[experimental] PdAs2 (cubic, Pa-3, Z = 4): cell volume V = 214 Å³
[experimental] C14H14Cl2CuN2O2 (P-1, Z = 1, 297 K, diffraction): cell volume V = 381 Å³
[experimental] Co (hexagonal, P63/mmc, 2 atoms per cell): cell volume V = 22 Å³
[experimental] K (bcc, Im-3m, 2 atoms per cell): cell volume V = 152 Å³
[experimental] KCr2PbF9 (Pnma, 52 atoms per cell, 293 K, diffraction): cell volume V = 740 Å³
[experimental] AgC4O3N3H6S (P-1, Z = 2, 296 K, diffraction): cell volume V = 408 Å³
[experimental] SmH2 (CaF2 type, Fm-3m, 12 atoms per cell): cell volume V = 154 Å³
[experimental] CuH6C6N2O4 (C2/c, 76 atoms per cell, 295 K, diffraction): cell volume V = 761 Å³